CaHgGe in P-62m
functional: PET-OMAD, quasi-harmonic to first order (on a structure that the potential relaxed and DFT didn't)
αL (directional avg., 300 K, ML potential): 20.4 ×10⁻⁶ K⁻¹
thermodynamic Grüneisen parameter at 300 K computed with a machine-learned interatomic potential: 1.87
αa(300 K) from a machine-learned interatomic potential: 17.5 ×10⁻⁶ K⁻¹
linear thermal expansivity parallel to b at T = 300 K (machine-learned force field): 17.5 ×10⁻⁶ K⁻¹
thermal expansion coefficient along the c axis at 300 K from a machine-learned potential: 26.0 ×10⁻⁶ K⁻¹

FeCoMnNi in P4mm, on the lattice of FeCoPtNi
functional: LDA
calculated bandgap: 0.0 eV

BaGd2P2 in I4/mmm
functional: r²SCAN
crystallographic density Dx: 5.54 g/cm^3
energy above the convex hull of competing phases: 68 meV per atom
cohesive energy: 4.73 eV/atom
D(EF): 0.62 per eV per atom

CaPtO3 in Cmcm
functional: HSE
calculated smallest direct band-gap energy Eg,dir: 3.23 eV

NaMn2Si2 in I4/mmm
functional: r²SCAN
crystallographic density Dx: 3.61 g/cm^3
energy above the convex hull of competing phases: 144 meV per atom
cohesive energy: 3.49 eV/atom
D(EF): 0.41 per eV per atom

Ir5Ga4Bi in P4/mmm, ISPIN = 1
functional: r²SCAN
crystallographic density Dx: 15.86 g/cm^3
cohesive energy: 5.16 eV/atom
D(EF): 0.29 per eV per atom

KPb2BiO6 in C2/m
functional: r2SCAN+rVV10
atomic volume: 19 Å^3/atom

beta-tin Si in I4_1/amd, point defect H_i^×, calculated in a cell of 32 atoms
functional: r²SCAN
DOS near EF (about ±0.4 eV): 0.356 states/eV per atom

LiSbO3 in R-3
functional: HSE
calculated bandgap: 5.0 eV

Na2Sr(CO3)2 in P1
functional: r²SCAN
net magnetic moment μ: 0.0 μB per atom

PdGa2 in Fm-3m
functional: r²SCAN
crystallographic density Dx: 7.87 g/cm^3
energy above the convex hull of competing phases: 20 meV per atom
cohesive energy: 3.70 eV/atom
D(EF): 0.35 per eV per atom

Co2HfGe in Fm-3m
functional: r²SCAN
crystallographic density Dx: 11.36 g/cm^3
cohesive energy: 5.36 eV/atom
D(EF): 0.17 per eV per atom

HfGeSi4C6 in P3m1, superlattice with a 1 + 1 repeat
functional: SCAN
hole eff. mass (directional harmonic avg.): 0.603 m₀

VMoC in I-4m2
functional: r²SCAN
lowest zone-center optical phonon frequency (negative if imaginary): 141.9 1/cm

RbCdScSe3 in Cmcm
functional: r2SCAN+rVV10
crystallographic density Dx: 4.80 g/cm^3
energy above the convex hull of competing phases: 40 meV per atom
cohesive energy: 3.85 eV/atom

Zr5OsC3 in P4/nmm
functional: r²SCAN
formation energy per atom: -0.8 eV/atom

PtGeSe in Pca2_1
functional: r²SCAN
calculated smallest direct band-gap energy Eg,dir: 1.18 eV

Rb3SbS2F4 in P3m1
functional: r2SCAN+rVV10
calculated bandgap: 2.0 eV

MgBe2Br6 in Pmm2
functional: r2SCAN+rVV10
frequency of the lowest-lying optical mode: 28 1/cm
highest zone-centre vibrational frequency including the LO shift: 582 1/cm
combined spectral width of the hyperbolic regions: 230 1/cm

NiPtO4 in P2/m
functional: r2SCAN+rVV10
formation energy per atom: -0.7 eV/atom

BaZn2P2 in Pnma, temperature: 300
functional: self-consistent phonons (a learned potential corrected by PBEsol, on DFT's structure as the potential relaxed it when warm)
SCPH static-limit frequency of the lowest superlattice phonon at 300 K with a potential corrected to the PBEsol level: 38 1/cm
static frequency of the softest cell-doubling phonon at 300 K (SCPH, PBEsol-corrected potential): 38 1/cm
static frequency ω of the lowest-lying q = 0 optical phonon at T = 300 K by SCPH on a PBEsol-corrected potential: 57 1/cm
anharmonicity score σ^A with nuclear quantum effects at T = 300 K from SCPH using an ML potential corrected to PBEsol: 0.26
atomic volume at 300 K from SCPH with a PBEsol-corrected machine-learning potential: 20.71 Å^3/atom
vibrational free energy at 300 K (SCPH, PBEsol-corrected ML potential): -20.6 meV per atom
measured: BaZn2P2 (I4/mmm): volume 21.37 Å³/atom (diffraction)

SrIr2As2 in I4/mmm
functional: GGA-PBEsol
net magnetic moment μ: 0.0 μB per atom

ThCr2Si2-type LaPd2As2
functional: r²SCAN
formation energy per atom: -1.0 eV/atom

MgZnHF3 in Cmcm
functional: GGA-PBE
calculated direct band gap: 5.411 eV